First-principles data

When PbFCl-type CaHCl is calculated with HSE06, the formation enthalpy is -1.62 eV atom⁻¹. In experiments on it, the formation enthalpy is -504.2 kJ/mol (at 298 K). When K2 O3 Zr1 (Cmc21) is calculated with r2SCAN, the formation enthalpy is -2.69 eV atom⁻¹. When BeFe2Se4 (I-4) is calculated with r2SCAN+rVV10, the formation enthalpy is -0.45 eV atom⁻¹. We ran PET-OMAD-S (machine-learned potential) on Al2PSb (P3m1) and found that its formation enthalpy is -0.27 eV atom⁻¹. We ran r2SCAN on Al2 Ba1 La1 O6 (P4/mmm) and found that its formation enthalpy is -3.19 eV atom⁻¹. When C4 Nb2 Ta1 W1 (P4/mmm) is calculated with PBEsol, the formation enthalpy is -0.44 eV atom⁻¹. We ran r2SCAN on Rb2AlBO4 (F-43m) and found that its formation enthalpy is -2.52 eV atom⁻¹. We ran r2SCAN on Cu1 Nd1 O2 (P63/mmc) and found that its formation enthalpy is -2.45 eV atom⁻¹. We ran r2SCAN on B2 Nb3 Ni3 P1 (P-62m) and found that its formation enthalpy is -0.66 eV atom⁻¹. When NbBO4 (I41/a) is calculated with PBE, the formation enthalpy is -2.34 eV atom⁻¹. We ran r2SCAN on Hf1 Li1 Rb1 Te3 (Cmcm) and found that its formation enthalpy is -1.15 eV atom⁻¹. When Bi1 F4 K1 (P21/m) is calculated with r2SCAN, the formation enthalpy is -2.77 eV atom⁻¹. We ran r2SCAN on Li2 Sr1 (P63/mmc) and found that its formation enthalpy is -0.01 eV atom⁻¹. We ran r2SCAN on H6 Rb3 Rh1 (Fm-3m) and found that its formation enthalpy is -0.39 eV atom⁻¹. We ran r2SCAN on F2 O2 Tl1 V1 (P21) and found that its formation enthalpy is -2.46 eV atom⁻¹. We ran PBEsol on zinc-blende BP (F-43m) and found that its formation enthalpy is -0.44 eV atom⁻¹. In experiments on it, the formation enthalpy is -27.6 kcal/mol, or -0.598 eV/atom (cubic, 298 K).